First-principles data

[DD-PBE0] Sr3Sc2Cu2O5Se2 [I4/mmm]: calculated smallest direct gap = 2.896 eV; vs measured: band gap 2.9 eV
[r2SCAN+rVV10] Ga2Te3 [Cc], (110)-oriented surface (remark: may be polar): surface energy = 0.54 J/m²
[r²SCAN] LaYPd2 [Pm]: calculated band gap = 0.00 eV
[r²SCAN] Sr5Ag2Zn [I4/mcm], (001)-oriented surface, top layer Zn, then 2 Sr and, on the other side, top layer 2 Sr, then SrAg2: mean surface energy = 0.47 J/m², mean tensile surface stress averaged over directions = -0.3 N/m
[r2SCAN+U] TlNpPuO6 [C2/m]: mean Bader charge (Tl) = 0.85 e, mean Bader charge (Np) = 2.88 e, mean Bader charge (Pu) = 2.66 e, mean Bader charge (O) = -1.06 e
[phonons alone in r2SCAN, at 300 K] ScZr2B4C [P6_3/mmc]: mean free path of electrons at 300 K in r2SCAN = 15.5 nm
[rev-vdW-DF2] La8RuIrPt2 [P2/m]: density of states within about 0.4 eV of the Fermi level = 0.982 states/eV per atom
[r2SCAN with spin–orbit coupling] Fe4NiRh3 [I4/mmm]: orbital moments (spins along c, Ni) = 0.060 μB, orbital moments (spins along a, Ni) = 0.047 μB